MnO3Cl (Cmc21), at 4 GPa
functional: HSE06+D3
a-axis lattice constant: 6.615 Å
lattice parameter b: 9.655 Å
c-axis length: 4.689 Å
volumetric mass density: 3.070 g/cm³
mean NN distance: 1.652 Å
shortest Cl–X distance (X in the first shell): 2.058 Å
expt.: MnO3Cl (Cmc21): a = 7.154, b = 10.083, c = 5.009 Å (single crystal, single-crystal X-ray diffraction, on the paper's own axes)

monoclinic Cu2S3Si
functional: r2SCAN
energy of the nonpolar reference structure relative to the polar phase: 96.1 meV/atom